Simulation summary

DFT (PBEsol) gives a TiFeAl(011) slab (Cmcm) a work function Φ of 4.2 eV. r²SCAN+rVV10 gives cubic copper(100) grown on cubic Ti$_{3}$AlC(100) a separation work of 3.06 J/m^2, a shortest interatomic distance across the interface of 1.99 angstrom and a work function of the film minus that of the substrate of 0.104 eV. r²SCAN+rVV10 predicts that C24H26Cr (P-1) has a hole mass m$_{h}$ at 3 degrees from [11−1] of 6.7 m0. r²SCAN+rVV10 gives Ti$_{2}$TaSe$_{6}$ (C2/m) an elastic stiffness C46 of 20.4 GPa. r²SCAN+rVV10 gives amorphous Ta80Bi20 oxide (remark: a learned potential made the glass) a constant-volume specific heat (harmonic approximation, 100 K) of 0.128 J/g·K, a constant-volume specific heat (harmonic approximation, 150 K) of 0.182 J/g·K, a constant-volume specific heat (harmonic approximation, 200 K) of 0.223 J/g·K, a constant-volume specific heat (harmonic approximation, 250 K) of 0.254 J/g·K, a constant-volume specific heat (harmonic approximation, 300 K) of 0.278 J/g·K and a constant-volume specific heat (harmonic approximation, 400 K) of 0.309 J/g·K. r²SCAN+SOC predicts that UReB$_{3}$ (P6$_{3}$/mmc) has an atomic volume of 11 Å^3/atom. In the lab, UReB3 (P63/mmc) shows a volume of 11.40 Å³/atom (diffraction). PET-OMat-S (machine-learned potential) predicts that MnPd10 (C2/m) has a Hill shear modulus of 47.05 GPa, an aggregate Young's modulus Y (VRH) of 126.4 GPa, an isotropic Poisson ratio (VRH) of 0.343, a v$_{L}$ (polycrystal) of 4.208 km s⁻¹, a polycrystalline shear wave velocity of 2.057 km s⁻¹ and a Debye temperature Θ$_{D}$ from the average sound velocity of 277.7 K. r2SCAN meta-GGA predicts that CaAgAl$_{3}$ (Cmcm) has a maximum ρλ over the transport axes of 17.1 ×10⁻¹⁶ Ω m². r²SCAN+rVV10 and r²SCAN gives Ba2MgAs2 (Cmc21) a strongest infrared line wavenumber of 254 1/cm, a band strength A of the most intense IR absorption of 262 km/mol, an infrared intensity sum of 1442 km/mol and a highest infrared-active longitudinal optical mode frequency of 277 1/cm. r2SCAN meta-GGA predicts that HfAuGa2 (P4/mmm) has a maximum ρλ over the transport axes of 15.6 ×10⁻¹⁶ Ω m². r²SCAN+rVV10 predicts that Tl$_{2}$MnSb$_{2}$S$_{6}$ (C2/m) has a μ_0M_s of 0.14 T and a P(E$_{F}$) of 48 %. r²SCAN, with a whole hole predicts that NF$_{3}$·3HF (R-3) (element: N, hole: whole) has a first inflection point of the N K-edge with a full core hole of 405.6 eV, a photon energy of the first N K-edge NEXAFS peak (FCH) of 405.9 eV, an absorption cross-section at the first N K-edge peak with a full core hole of 27.408 Mb and an energy of the strongest N K-edge peak (full core hole) of 405.9 eV. r²SCAN+rVV10 predicts that hexagonal ScAl$_{3}$C$_{3}$(0001) grown on orthorhombic lanthanum yttrium oxide (110) has a separation work of 1.91 J/m^2, a shortest interatomic distance across the interface of 2.02 angstrom and an interface dipole potential of 1.11 eV. r²SCAN+rVV10 gives La$_{2}$Sb$_{5}$ (P2$_{1}$/m) a computed E$_{gap}$ with SO coupling of 0.00 eV. r2SCAN meta-GGA gives La$_{5}$PtGe$_{2}$ (Pbam) a DOS(E$_{F}$) (with SOC) of 0.66 per eV per atom. r2SCAN meta-GGA predicts that a CoGe$_{2}$(111) slab (Fm-3m) (non-spin-polarized) has a work function Φ of 4.9 eV.